DFT-r2SCAN predicts that Mg2Pt3O8 (C2/m) has an elastic constant (C46) of -8.9 GPa. DFT-r2SCAN gives BaAu4In4 (P42/nmc, tetragonal) a resistivity times mean free path along worst axis of 22.4 ×10⁻¹⁶ Ω m². r²SCAN and r²SCAN+rVV10 predicts that LaSbS3 (P21/c, monoclinic) has a static dielectric constant of 16.6. r²SCAN with HSE06 band edges gives Sb_Ge in CdZnGe2P4 (I-4, tetragonal) (2d (0, 0.5, 0.75), growth limit minimizing the defect's ΔHf) a formation energy with Fermi level in mid gap of 1.20 eV. DFT-r2SCAN predicts that Zr2Cu2Zn (P4/mbm) has an interband ε2 (0.5 eV) of 53, an interband ε2 (0.75 eV) of 41, an interband ε2 (1 eV) of 34, an interband ε2 (1.25 eV) of 27, an interband ε2 (1.5 eV) of 27 and an interband ε2 (2 eV) of 22. DFT-r2SCAN gives GdIn3O6 (Ia-3) a volume of 13.8 Å³/atom. r²SCAN+rVV10 gives Ba2MgBiAs (Cmc21) (at 300 K) a lattice thermal conductivity within one 100 nm grain (a) of 2.0 W/(m K), a lattice thermal conductivity within one 100 nm grain (b) of 0.75 W/(m K) and a lattice thermal conductivity within one 100 nm grain (c) of 1.3 W/(m K). DFT-r2SCAN gives Ba2RhRuO6 (C2/m, monoclinic) a states at the Fermi level per eV per atom of its element (Ba 5d) of 0.009, a states at the Fermi level per eV per atom of its element (Rh 4d) of 0.36, a states at the Fermi level per eV per atom of its element (Ru 4d) of 0.19 and a states at the Fermi level per eV per atom of its element (O 2p) of 0.061. r²SCAN with hybrid band edges predicts that amorphous La0.7Ti0.3O1N0.43 on GaN (remark: a learned potential made the glass) has a hole barrier of -0.713 eV. DFT-r2SCAN predicts that fluorite-type PtAl2 (Fm-3m) has a volume of 17.1 Å³/atom. Experiment gives it a volume of 17.20 Å³/atom (diffraction). DFT-HSE06 predicts that Li_Be in Hg2BeTe3 (Cmc21, orthorhombic) has a transition level above valence band (0/-1) of 0.02 eV and a transition level below conduction band (0/-1) of 1.20 eV. DD-r²SCANH with spin-orbit coupling gives InSb2Se4Br (C2/m, monoclinic) (r2SCAN+rVV10 optimized structure) a calculated least direct gap of 1.66 eV. As measured, it has a band gap of 1.35 eV (UV-vis diffuse reflectance). DFT-r2SCAN predicts that Gd4Ga2O9 (P21/c, monoclinic) has an electrons per atom (filled shells, Gd 5d) of 1.1, a band centre from the valence band top (filled shells, Gd 5d) of -2.16 eV, an electrons per atom (filled shells, Gd 4f) of 7.1, a band centre from the valence band top (filled shells, Gd 4f) of -2.04 eV, an electrons per atom (filled shells, Ga 4s) of 0.5 and a band centre from the valence band top (filled shells, Ga 4s) of -5.30 eV. r²SCAN+D3(BJ) gives SO3 (P21/c, monoclinic) (+1% isotropic strain within the (001) plane) an onset of strong absorption (10 per μm) of 7.114 eV, a reflectance at 589 nm of 6.573 %, a refractive index at 589 nm of 1.690, an extinction coefficient at 589 nm of 0.000, a refractive index at 193 nm of 2.011 and an extinction coefficient at 193 nm of 0.002. r²SCAN shifted to the HSE06 gap predicts that Rb2SrCd2O4 (C2/m) has a refractive index at long wavelengths of 1.86, an electronic permittivity of 3.45, a refractive index at 589 nm of 1.93, a birefringence at long wavelengths of 0.186, a birefringence at 589 nm of 0.216 and an onset of direct absorption at 1 per μm of 2.76 eV. DFT-r2SCAN gives IrPtNi2Al4 (C2/m) (remark: doubtful: the k-mesh, or the interpolation on it, may be too coarse) a lattice constant a of 7.248 Å, a lattice constant b of 4.176 Å and a lattice constant c of 7.279 Å.